Computed values

LDA run on Ga6P5As [P3m1, #156] finished: calculated band gap = 0.96 eV
r2SCAN+rVV10 run on AlLiGeO4 [P6422, #181] finished: volume = 13.8 Å³/atom; vs measured: AlLiGeO4 (R-3): volume 11.98 Å³/atom (diffraction)
PBEsol run on Mg3Sb2 [P-3m1, #164], uniaxially strained by -1.5% along [11-20], zero transverse strain finished: lowest optical phonon at the zone centre (negative if imaginary) = 76.93 cm⁻¹
r2SCAN run on AuNa2As [Cmcm, #63] finished: density = 5.88 g/cm³, energy above competing phases = -91 meV/atom, cohesive energy = 2.70 eV/atom
r2SCAN+rVV10 run on KCrO6As [P-1, #2] finished: density = 3.72 g/cm³, cohesive energy = 4.43 eV/atom
r2SCAN run on GaTc2Ti [P4/mmm, #123] finished: density = 8.93 g/cm³, cohesive energy = 5.33 eV/atom, states at Fermi level = 0.771 per eV per atom
the learned potential PET-OMATPES, at its own relaxed structure and not DFT's run on Sr2CoZr2O7 [P1] finished: volume in a learned potential, at its own relaxed structure = 14.53 Å³ per atom, formation energy in a learned potential, at its own relaxed structures = -3.027 eV per atom, energy above rivals in a learned potential, at its own relaxed structures = 159 meV per atom
r2SCAN+U run on TiNi2Li2O5 [P-1, #2] (remark: the magnetic order is undecided) finished: largest atomic moment = 1.67 μB, magnetisation = 0.26 T, lead of parallel spins over the best other order = -37 meV per magnetic atom
r2SCAN run on Ga5Sc3O12 [Pm, #6] finished: net magnetic moment = 0.00 μB/atom
r2SCAN+rVV10 run on Zn4Ni2RbSb2 [I4/mmm, #139] finished: density = 6.40 g/cm³, energy above competing phases = 110 meV/atom, cohesive energy = 2.76 eV/atom, states at Fermi level = 0.38 per eV per atom
PBE run on NaMnGa2As [P4/nmm] finished: largest atomic moment = 3.40 μB, magnetisation = 0.00 T, size of the spin polarisation at Fermi level = 0.0 %, lead of parallel spins over the best other order = -294 meV per magnetic atom
PBE run on (11-20)-oriented Li2SbNbO6 surface [R-3, #148], thickness t = 10.4 Å finished: calculated smallest direct gap = 2.150 eV
PBE+D3(BJ) run on InGaSe2 [P63mc], sheet, 2 layers finished: cleavage energy = 0.31 J/m2
r2SCAN run on Ga6CaBa2 [P6/mmm, #191] finished: net magnetic moment = 0.00 μB/atom
r2SCAN run on PdIrCo6 [Fm-3m, #225] finished: net magnetic moment = 1.65 μB/atom
PBEsol run on beta-brass (ZnCu) [Pm-3m, #221], (111) in-plane biaxial strain of +2%, no out-of-plane cell relaxation finished: lowest optical phonon at the zone centre (negative if imaginary) = 185.8 cm⁻¹
PBEsol run on (100)-oriented AlGaO3 surface [Pmn21, #31], thickness t = 6.1 Å finished: mean distance to the nearest neighbour = 1.756 Å, distance between the film's outermost nuclei = 5.463 Å, shortest distance between two atoms = 1.728 Å
r2SCAN run on Cr2NaKO4 [Imma, #74] finished: density = 4.33 g/cm³, energy above competing phases = 137 meV/atom, cohesive energy = 4.61 eV/atom
r2SCAN+D4 run on SiI2 [R-3m, #166] finished: net magnetic moment = 0.00 μB/atom
r2SCAN+rVV10 run on SnLa3CaSe3 [Pm-3m, #221] finished: formation energy = -1.93 eV/atom
vdW-DF run on NbS2 [P-3m1, #164], nanosheet, 2L finished: cleavage energy = 0.38 J/m2
r2SCAN+D4 run on Al2ScSe3Br2 [P-3m1, #164] finished: density = 3.84 g/cm³, energy above competing phases = 34 meV/atom
r2SCAN run on MgZrRu6B [F-43m] finished: largest atomic moment = 0.20 μB, magnetisation = 0.14 T, size of the spin polarisation at Fermi level = 18 %, lead of parallel spins over the best other order = 1 meV per magnetic atom
PBEsol run on MgGeN2 [P3m1] finished: shear modulus (Hill average) = 71.62 GPa, Young's modulus (Hill average) = 183.2 GPa, elastic constant C11 = 251.3 GPa, elastic constant C12 = 96.91 GPa, elastic constant C13 = 67.07 GPa